Calculated properties

compound	space group	system	theory	result
Al$_2$C (aluminum carbide)	P6$_3$/mmc	pH: 7	a Pourbaix diagram (r2SCAN, with tabulated energies of ions and oxides)	ΔG$_{pbx}$ (pH 7, 1.23 V) 6.89 eV atom⁻¹; fraction of atoms, not counting oxygen and hydrogen, that pass into solution or the gas phase at pH 7 and a potential of 1.23 V 33 %
CaCd11Zn11BeO24	P1	pH: 7	a Pourbaix diagram (r2SCAN, with tabulated energies of ions and oxides)	ΔG$_{pbx}$ (pH 7, 1.23 V) 0.26 eV atom⁻¹; fraction of atoms, not counting oxygen and hydrogen, that pass into solution or the gas phase at pH 7 and a potential of 1.23 V 96 %; PBR based on oxygen-containing solid products (pH 7, 1.23 V) 0.0
ilmenite-type CuVO3	R-3	pH: 7	a Pourbaix diagram (r2SCAN+U, with tabulated energies of ions and oxides)	ΔG$_{pbx}$ (pH 7, 1.23 V) 0.19 eV atom⁻¹; fraction of atoms, not counting oxygen and hydrogen, that pass into solution or the gas phase at pH 7 and a potential of 1.23 V 17 %; PBR based on oxygen-containing solid products (pH 7, 1.23 V) 1.5